First-principles data

Task: estimate the r²SCAN+rVV10 result for SbPSe₃ (space group Pnma).
Answer: mean atomic volume 24.9 A^3/atom

Q: What does r²SCAN+rVV10 give for amorphous germanium-antimony-selenium (22 at.% Ge, 18 at.% Sb and 60 at.% Se) (remark: a learned potential made the glass)?
A: The clamped-ion relative permittivity is 8.65 and the relative permittivity εr (static) is 17.0.

Task: estimate the r2SCAN result for AlZr₃N₂ (space group P6₃/mmc).
Answer: phonon contribution to the Helmholtz free energy (T = 50 K) 54 meV/atom, phonon contribution to the Helmholtz free energy (T = 100 K) 53 meV/atom, phonon contribution to the Helmholtz free energy (T = 200 K) 43 meV/atom, phonon contribution to the Helmholtz free energy (T = 298 K) 24 meV/atom, phonon contribution to the Helmholtz free energy (T = 600 K) -71 meV/atom and phonon contribution to the Helmholtz free energy (T = 1000 K) -255 meV/atom

Q: What does r²SCAN+U give for pyrochlore Tl₂Mn₂O₇?
A: The site-averaged Mn spin moment (incl. induced contributions) is 3 μB.

Task: estimate the r2SCAN result for Sc₁₁Pd₄Ag₉ (space group Cmmm).
Answer: formation energy from the elements -0.45 eV atom⁻¹

Q: What does r2SCAN give for BaCuF4 (space group Cmc21)?
A: The incompressibility is 62 GPa.

Task: estimate the r²SCAN+rVV10 result for C₉H₁₂N₂O₄ (space group Cc).
Answer: formation energy from the elements -0.37 eV atom⁻¹

Task: estimate the r2SCAN result for Cr2RuIr9 (space group P4/mmm).
Answer: absolute local spin moment on Cr including SOC 2.48 μB

Task: estimate the r2SCAN result for Sc₃C₂Sb (space group P6₃/mmc).
Answer: CIELAB lightness 74, CIELAB a* -4, b* coordinate in CIELAB colour space 3 and chroma (C*ab) 5

Q: What does r²SCAN+rVV10 with HSE06 band edges give for the cubic BaS (100)/antiperovskite K₃OI (100) heterojunction?
A: The VBO (BaS − K₃OI) is -0.25 eV and the CBO (BaS − K₃OI) is 0.46 eV.

Q: What does r2SCAN give for La2ScIr3Ge4 (space group P-4m2) (remark: metallic, and in good metals electrons carry most of the heat)?
A: The Pugh's ductility index (B/G) is 3.15, the longitudinal elastic wave velocity (vl) is 4.34 km/s, the transverse acoustic velocity is 2.05 km/s, the mean sound speed is 2.31 km/s, the Debye temperature is 254 K and the κph,min is 0.64 W/(m K).

Task: estimate the r2SCAN result for the N-N pair (N_O–N_O) in IGZO (InGaZnO₄) (space group P2/m) (an ordered alloy) (remark: N_O–N_O(+3) may not be converged).
Answer: (3+/2+) defect level above the top of the valence band 0.88 eV

Measurements on unstrained SrCu2GeS4 (P32) find a volume of 20.81 Å³/atom (diffraction).
Task: estimate the SevenNet-l3i5 (machine-learned potential) result for SrCu₂GeS₄ (space group P3₂21) (+3% uniaxial strain along [11-20]).
Answer: mean atomic volume 21.4 A^3/atom

Q: What does r²SCAN+U give for Cu₃Mo₄O₁₂ (space group R-3)?
A: The hydrostatic pressure coefficient of the energy gap is -14.0 meV/GPa, the computed dE_g/d ln V is 3.11 eV, the computed change in the smallest direct energy gap per unit volumetric strain is 3.11 eV, the log-log slope of magnetic moment versus volume is 0.85 and the bulk modulus is 222 GPa.

Q: What does PBEsol give for calcium hexafluorotitanate (CaTiF₆) (space group Fm-3m) (+2% uniaxial strain along [110])?
A: The softest optical mode frequency at q = 0 (negative if unstable) is 21.21 cm-1, the ε∞ (isotropic average) is 2.152 and the n∞ (orientational average) is 1.467.

Q: What does r²SCAN+rVV10 give for the Ir (001)–LaInO₃ (100) interface (remark: this method failed a lab check: a work of adhesion's change between two substrates)?
A: The ideal work of separation (W_sep) is 2.43 J/m², the effective work of adhesion min(W_sep, 2γ_metal) is 2.43 J/m² and the equilibrium wetting angle θeq is 108 deg.

Task: estimate the HSE06 result for the Sc-H pair (Sc_Hf–Hᵢ) in monoclinic hafnium oxide (space group P2₁/c).
Answer: metastable (-/2-) defect level above the top of the valence band 3.04 eV and metastable (-/2-) defect level below the bottom of the conduction band 2.64 eV

Task: estimate the r2SCAN result for Na₄Ir₃O₈ (space group P4₁32).
Answer: formation energy from the elements -1.27 eV atom⁻¹

Q: What does PET-OMat-S (machine-learned potential) give for Pt₃Ag₂Cu₂ (space group C2/m) (remark: without LO-TO splitting)?
A: The top zone-centre optical mode is 185 cm-1.

Task: estimate the r2SCAN result for In₅SnSb₃Te (space group P1).
Answer: phonon MFP at 50% of cumulative κL at room temperature from the Boltzmann transport equation with r2SCAN 155.8 nm and four-phonon contribution to the total scattering rate of heat-carrying phonons at room temperature (BTE, r2SCAN) 16.4 %

Q: What does r2SCAN give for Sc₂Rh₃Ge₅ (space group C2/c)?
A: The mean atomic volume is 16.9 A^3/atom.

In experiments on RbClO3 (R3m), the formation enthalpy is -392.4 kJ/mol, or -0.8134 eV/atom (298 K).
Q: What does BLYP give for rubidium chlorate (RbClO₃) (space group R3m) (remark: it relaxed far from the starting structure)?
A: The formation energy from the elements is -0.63 eV atom⁻¹.

Task: estimate the PET-OMAD-S (machine-learned potential) result for ZrHgS₂ (space group R-3m).
Answer: softest optical mode frequency at q = 0 (negative if unstable) 19.58 cm-1

Task: estimate the r²SCAN+rVV10 result for I41/amd WB(112) on I41/amd YSi2(001), fit 2.
Answer: separation work 2.64 J/m², shortest nearest-neighbour distance across the interface 2.02 Å and Φ(WB) − Φ(YSi₂) 0.309 eV